DFT results

1. Y6AgGa2 in Immm: r2SCAN plasma energy 1.28 eV, vF,rms 1.75 ×10⁵ m/s, ρλ 59.0 ×10⁻¹⁶ Ω m², lowest Drude plasma frequency 1.01 eV, largest principal plasma frequency 1.67 eV, resistivity scaling figure of merit ρλ for the best axis 40.7 ×10⁻¹⁶ Ω m²
2. PtZn2Ge in P63/mmc: r2SCAN+rVV10 (remark: doubtful: it includes the strain energy of another functional's geometry) heat of formation -0.3 eV atom⁻¹
3. Ni2AlP in P21/c: r2SCAN ρλ along the worst axis 20.5 ×10⁻¹⁶ Ω m²
4. CuAu-ordered Ga2SbAs, (0 0 1) surface plane, top layer a half layer of Ga, then Sb, from the bulk band edges: r2SCAN+rVV10 surface ionization potential 4.4 eV
5. Er2SbSe in R-3m: r2SCAN (remark: doubtful: the cells may be in different spin or electronic states, so their differences needn't come from the stated change) heat of formation -1.7 eV atom⁻¹
6. YRhPt4 in Cmmm: r2SCAN Re εr at 633 nm wavelength -11, imaginary permittivity ε″ at 633 nm 21
7. Mg2Ni3P in R-3m, (0001) surface plane, top layer a half layer of P, then Mg: r2SCAN surface energy σ 1.4 J m⁻²
8. C10H15N3O8 in P1, at 4 GPa: r2SCAN+D3(BJ) atomic volume 7 A^3/atom; vs experiment: C10H15N3O8 (P1) at ambient pressure: volume = 8.78 Å³/atom (291 K, diffraction)
9. YScAl2N4 in P2/m, ε_biax = +2.4% in the (001) plane: PBEsol calculated minimum direct band gap 0.761 eV
10. CrP2S6 in R3, absolute temperature 600 K: r2SCAN+rVV10 median velocity of phonons carrying heat along the worst-conducting direction 1.6 km/s, median phonon scattering time for heat-carrying modes in the direction of poorest heat conduction 14 ps
11. Sr2PdAuP2 in P-6m2: r2SCAN Re εr at 633 nm wavelength 7.7, imaginary permittivity ε″ at 633 nm 5.7
12. TaNi2Ir in P4/mmm: r2SCAN bare intraband plasma frequency ħω_p 2.86 eV, unscreened plasma energy (minimum over polarisation directions) 2.79 eV, energy of the lowest-lying plasmon 16.60 eV, solar-weighted absorptance of an optically thick sample 40 %, VLT (10 nm film) 8 %, hyperbolic bandwidth 0.00 eV
13. La2MgFe2 in Cmmm: r2SCAN plasma energy 3.31 eV, vF,rms 4.19 ×10⁵ m/s, ρλ 20.2 ×10⁻¹⁶ Ω m², lowest Drude plasma frequency 2.73 eV, largest principal plasma frequency 3.80 eV, resistivity scaling figure of merit ρλ for the best axis 15.9 ×10⁻¹⁶ Ω m²
14. Sc2CoAgSn2 in P3m1: r2SCAN plasma energy 2.10 eV, vF,rms 2.57 ×10⁵ m/s, ρλ 31.0 ×10⁻¹⁶ Ω m², lowest Drude plasma frequency 1.59 eV, largest principal plasma frequency 2.32 eV, resistivity scaling figure of merit ρλ for the best axis 25.9 ×10⁻¹⁶ Ω m²
15. BaAu12Al6 in R-3m: r2SCAN principal EFG component Vzz at the Ba site -7.61 ×10²¹ V/m², barium electric field gradient (EFG) asymmetry parameter 0.00, absolute value of eQV_zz/h at the barium nucleus 43.4 MHz, Ba NQR frequency ν_NQR (highest line) 21.7 MHz, principal EFG component Vzz at the Al site 1.06 ×10²¹ V/m², aluminum electric field gradient (EFG) asymmetry parameter 0.58
16. Sc3VO6 in R-3, gap: G0W0, wavelength: 193, period: 100, width: 30, height: 150: r2SCAN+U with the gap of VASP's G0W0@r2SCAN, with independent particles index of refraction of the film at 193 nm 2.91, 193 nm k value of the film 0.51
17. EuV2Al20 in Fd-3m: r2SCAN d ln μ/d ln V of the magnetic moment μ 0.18, incompressibility K 97.2 GPa
18. Sr5Ga6 in Cmmm: r2SCAN absorption cross section per particle volume (C_abs/V) for a small sphere immersed in water, 400 to 700 nm 21 μm²/μm³, absorption cross section per particle volume (C_abs/V) for a small sphere immersed in water, 700 to 1350 nm 7.0 μm²/μm³
19. Cs2RbCo(CN)6 in P21/c, (0 1 0) surface plane, top layer N (out of CN2), then CN (out of CN2), C, Cs, N, C, RbCo, C, N, Cs, C, CN2, CN2 and C: r2SCAN surface energy σ 0.2 J m⁻²
20. thortveitite (Sc2Si2O7) in C2/m, Cl on the O site, Wyckoff 2c, x = 0, y = 0, z = 0.5: r2SCAN with HSE06 band edges full width at half maximum of the emission band at 300 K for hole capture at charge 0 0.68 eV
21. Ga4PAs3 in P-4m2, S substituting for P, 1 in 4: HSE06 (remark: doubtful: it includes the strain energy of another functional's geometry) substitutional energy 0.8 eV
22. LaBrI2 in Cmcm: rVV10 incompressibility 22 GPa
23. SrAg2BSe4 in I222: r2SCAN CIELAB lightness L* 45, CIELAB a* 3, b* value -16, chroma (C*ab) 16
24. Ti3ZnN in P63/mmc: r2SCAN nitrogen electric field gradient (EFG) asymmetry parameter 0.00, absolute value of eQV_zz/h at the nitrogen nucleus 0.821 MHz, N NQR frequency ν_NQR (highest line) 0.615 MHz
25. PtAg in Fd-3m: vdW-DF3-opt2 (remark: doubtful) average DOS within approximately ±0.2 eV of the Fermi level 0.500 states/eV per atom
26. SrAcNiO4 in I4mm: HSE06 largest magnitude of the magnetisation integrated over one Ni-centred atomic sphere 1.21 Bohr magnetons
27. BaZnSiO4 in P63, (0001) surface plane: r2SCAN (remark: may be polar) surface energy σ 1.1 J m⁻²
28. melt-quenched amorphous H0.48Si0.3C0.17N0.05 (2.214 g/cc): r2SCAN+rVV10 (remark: a learned potential made the glass) specific heat capacity in the harmonic approximation at 500 K 1.36 J g⁻¹ K⁻¹, specific heat capacity in the harmonic approximation at 600 K 1.49 J g⁻¹ K⁻¹
29. BaAg2SnGe in I4mm: r2SCAN elastic modulus c11 103 GPa, elastic modulus c12 25.7 GPa, elastic modulus c13 44.7 GPa, elastic modulus c33 92.0 GPa, elastic modulus c44 32.2 GPa, elastic modulus c66 23.8 GPa
30. HfCuZn in P-62m, (10-10) surface plane, film 17.5 angstroms in thickness: PBEsol surface energy σ 2.4 J m⁻²
31. BaP3 in P21/c: r2SCAN+SOC intrinsic S at 900 K -140 μV K⁻¹
32. ScMo in P4/nmm: r2SCAN ωp (E ∥ a) 4.3 eV, plasma frequency ωp along c 2.6 eV